Calculations on the (10-10) surface of CrFe2 (P-3m1) (6.9 Å film) with PBEsol yield a work function φ of 4.60 eV.
Calculations on LiPdAs (F-43m, no. 216) with r2SCAN yield a magnetic moment of 0.00 μ_B/atom.
With r²SCAN+rVV10, we obtain for Cs3Sc2Cl9 (R-3c, no. 167) a static k value of 6.2.
With r2SCAN, we obtain for TiNbS2 (Imm2, no. 44) (treated as non-magnetic) an atomic volume of 15.2 A^3/atom.
With PBEsol, we obtain for SrMg2As2 (P-3m1) a min. optical phonon freq. at Γ (imag. as negative) of 106.5 cm⁻¹, a mean clamped-ion dielectric constant of 8.928, a Tr(κ_L)/3 at 300 K of 7.235 W/m·K, a lattice contribution to the thermal conductivity normal to the c axis at 300 K of 7.376 W/m·K, a κ_L along the c axis at 300 K of 6.953 W/m·K and an isotopically pure lattice thermal conductivity κ_pure at 300 K, averaged over x, y and z of 7.317 W/m·K.
Calculations on BeAlB (F-43m, no. 216) with r2SCAN yield a ΔE_f of -0.09 eV/atom.
Calculations on RbFe(S2O3)2 (C2/m, no. 12) with r²SCAN+U yield a largest atomic magnetic moment of 3.93 μB, a saturation magnetisation μ_0M_s of 0.00 T and a FM stabilisation energy against the most favourable competing order of -12 meV per magnetic atom.
With PBEsol, we obtain for LiMgAg (I4mm, no. 107) a ΔE_f of -0.19 eV/atom.
As measured, BaFe2O4 (hexagonal, P63/mmc) has a density of 4.78 g/cm³ (298 K, X-ray). Calculations on BaFe2O4 (barium monoferrite) (Ama2, no. 40) with r²SCAN+U+rVV10 yield a calculated density of 4.63 g/cm^3.
Calculations on SrLuInBr6 (P-31c) with PBE yield a ΔE_f of -1.69 eV/atom.
Calculations on ScVC2 (P-6m2, no. 187) with r2SCAN yield a ΔE_f of -0.63 eV/atom.
With r2SCAN, we obtain for EuNiGa2 (Cmcm, no. 63) an atomic volume of 18.8 A^3/atom.
Calculations on ZrGeSb (Pnma, no. 62) with PBEsol yield a theoretical band gap E_g of 0.00 eV.
Calculations on Ge2Te3Br4 (P-3m1) with r²SCAN+D4 yield an electron effective mass for density of states calculations of 0.41 m0, a minimum CB to CB+1 separation ΔE_min around the CBM of 0.03 eV, an electron effective mass in the lightest direction of 0.27 m0, an effective electron mass m_n* in the direction of largest mass of 1.65 m0, an energy separation to the next conduction band at the CBM of 0.17 eV and a hole density-of-states effective mass of 3.89 m0.
With r2SCAN, we obtain for ZrPb2 (P6_222, no. 180) a bulk elastic modulus of 80 GPa.
Experiment gives As2O3 (phase not stated) a band gap of 4.0 eV (approximate value). Calculations on As2O3 (arsenic trioxide) (Pc, no. 7) with HSE06 yield a theoretical band gap E_g of 4.81 eV.
Calculations on GaAl2P3 (I-4m2, no. 119) with PBEsol (remark: without LO-TO splitting) yield a top zone-centre optical mode of 448 cm⁻¹.
Calculations on Cs2Zn3O4 (C2/c, no. 15) with HSE06 yield a magnetic moment of 0.00 μ_B/atom.
Calculations on PbOs2O6 (Pnma) with r²SCAN linear response yield a magnon velocity v_m calculated by the linear-response method of 102.0 km/s.
When AlSb (F-43m) at ambient pressure is measured, the band gap is 1.6 eV. With GW (G0W0 from PBE), we obtain for AlSb (aluminum antimonide) (F-43m, no. 216) (under 4 GPa pressure) a theoretical band gap E_g of 1.63 eV.
Calculations on alpha-potassium bifluoride (under 8 GPa pressure) with PBEsol yield a Voigt–Reuss–Hill shear modulus of 19.98 GPa, a VRH Young's modulus of 54.61 GPa, an elastic modulus C11 of 98.21 GPa, an elastic modulus C12 of 63.77 GPa and an elastic modulus C13 of 53.16 GPa.
With SevenNet-0+D3(BJ) (machine-learned potential), we obtain for a sheet of ordered Sb2Se1.5Te1.5 (Cm, no. 8) (2L) a cleavage energy E_cl of 0.49 J/m².
With DD-RSH-CAM with spin-orbit coupling, we obtain for Na5AuAs2 (R-3m) a theoretical bandgap difference (lowest direct − fundamental, DD-RSH-CAM) of 0.61 eV.
Calculations on NaGaO2 (sodium gallate) (R-3m, no. 166) (compare: structure) with BEEF-vdW against the same structure yield a BEEF-vdW energy relative to the lower-energy structure reported in its trial of 70 meV/atom.